- PtS₂ (space group No. 166), under an applied pressure of 6 GPa: r²SCAN+D3(BJ) mean atomic volume 19.6 Å^3/atom; vs measured: PtS2 (P-3m1) at ambient pressure: volume 18.26 Å³/atom (diffraction)
- Li₂RuO₃ (space group No. 11): DFT-r2SCAN bulk modulus 133 GPa
- ZrPd3Au2 (space group Cmmm), +2% biaxial strain in the (001) plane: LAK electronic density of states near the Fermi level (within about 0.2 eV) 0.309 states/eV per atom
- GaAl₃As₂PSb (space group No. 6), under biaxial strain of +1% in the (001) plane: PET-OMAD-S (machine-learned potential) lowest optical phonon frequency at Γ (imaginary shown as negative) 52.61 cm⁻¹